Measurements on FeRh (B2, Pm-3m, Z = 1, 295 K, X-ray diffraction) yield a unit cell volume of 26.62 Å³.

Measurements on CuH3C4I2N2 (P21/c, Z = 4, 293 K, diffraction) yield a unit cell volume of 773.8 Å³.

Measurements on CeRh2Ge2 (CeAl2Ga2 type, I4/mmm, 10 atoms per cell) yield a unit cell volume of 180.6 Å³.

Measurements on NiFe2O4 (spinel, Fd-3m, 56 atoms per cell) yield a unit cell volume of 582.9 Å³.

By experiment, one obtains for CsK2ScP2O8 (P-3m1, Z = 1, 293 K, diffraction) a unit cell volume of 206.1 Å³.

By experiment, one obtains for Ba2MnS3 (Pnma, 24 atoms per cell, 293 K, diffraction) a unit cell volume of 663.8 Å³.

By experiment, one obtains for K3LaTe2O9 (P63/mmc, Z = 2, 153 K, diffraction) a unit cell volume of 477.6 Å³.

Measurements on Lu2Sn2O7 (Fd-3m, 88 atoms per cell, experimental value quoted from Denisova et al.) yield a unit cell volume of 1090 Å³.

By experiment, one obtains for NaMnH6C3S3N3O3 (P-3, Z = 2, diffraction) a unit cell volume of 564.3 Å³.

By experiment, one obtains for Cu3Au (L1_2, Pm-3m, 4 atoms per cell) a unit cell volume of 52.61 Å³.

Measurements on ErAuPb (F-43m, Z = 4) yield a unit cell volume of 300 Å³.

By experiment, one obtains for YB12 (cubic, Fm-3m, Z = 4) a unit cell volume of 422.2 Å³.